First-principles data

MgMoO₄·H₂O in No. 15 was studied in a hybrid's calculation of manganese's light (HSE06 ΔSCF on r²SCAN+U's structure, scaled to measurement), where its Eem(Mn²⁺) equals 1.47 eV.
Within DFT-PBEsol, GaAlSb₂ in No. 160 is found to have an E_form of -0.11 eV/atom.
Within PBEsol, for the best-conducting or the mean polarisation, Li₂HgAl in No. 123 (wavelength: 350, thickness: 10) is found to have a lowest plasmon energy for the most conductive or the average polarisation of 10.22 eV.
LiNb₃N₄ in No. 58 was studied in DFT-r2SCAN, where its crystal density equals 6.98 g/cm^3, its energy above the convex hull of competing phases equals -80 meV atom⁻¹, its cohesive energy equals 6.34 eV/atom and its density of states at the Fermi level equals 0.058 per eV per atom.
h-boron nitride (P = 1.5 GPa) was studied in DFT (LDA) (remark: doubtful), where its reciprocal of the direction-averaged inverse hole effective mass equals 0.860 mₑ.
Within DFT-r2SCAN, GdHSe in No. 187 is found to have a net spin moment of 0.00 μB per atom.
When TaC (Fm-3m) is measured, the volume is 11.04 Å³/atom (diffraction). cubic tantalum(IV) carbide was studied in DFT (LDA), where its volume equals 10.7 Å3/atom.
Within DFT-r2SCAN, NbTaC₂ in No. 129 is found to have a volume of 11.2 Å3/atom.
Within r²SCAN+U, Ba2CrRuO6 in R-3m is found to have a maximum on-site magnetic moment of 2.27 μ_B, a μ0M of 0.00 T and an energy advantage of parallel spin alignment over the best alternative arrangement of -272 meV per magnetic atom.
CaRhGeH in No. 129 was studied in DFT-PBE, where its E_form equals -0.69 eV/atom.
In experiments on Zn3CdSe4 (alloy, F-43m), the band gap is 2.46 eV (film, 15 K, photoluminescence). Zn₃CdSe₄ in No. 215 was studied in DFT (LDA), where its theoretical band-gap energy equals 0.84 eV.
InSc2N3 in P3m1 was studied in PET-OMAD-S (machine-learned potential), where its elastic constant C44 equals 37.39 GPa, its Poisson's ratio (Hill) equals 0.351, its longitudinal acoustic velocity (polycrystalline average) equals 6.533 km s⁻¹, its transverse acoustic velocity vT in polycrystalline form equals 3.127 km s⁻¹ and its ΘD (elastic) equals 428.4 K.